We ran MACE-MPA-0 (machine-learned potential) on LiZn2GaO4 (I-42m, #121) and found that its volume is 11.8 Å³/atom. We ran DFT-r2SCAN on BaY2CrN4 (Cmcm, #63) and found that its volume is 15.4 Å³/atom. We ran DFT-r2SCAN on Ni3RuGe2 (Pmc21, #26) and found that its volume is 12.3 Å³/atom. When Fe5GaAl4 (P4/mmm, #123) is calculated with DFT-r2SCAN, the volume is 12.8 Å³/atom. When FeGa3 (P42/mnm, #136) is calculated with PBE0, the volume is 15.4 Å³/atom. In experiments on it, the volume is 16.07 Å³/atom (diffraction). When Ag6ZnGa (P-1) is calculated with DFT-r2SCAN, the volume is 17.6 Å³/atom. When Bi2CN2O2 (P-3m1, #164) is calculated with DFT-PBEsol, the volume is 15.5 Å³/atom. When K3CaCe2O6 (C2/m, #12) is calculated with r²SCAN+U, the volume is 17.0 Å³/atom.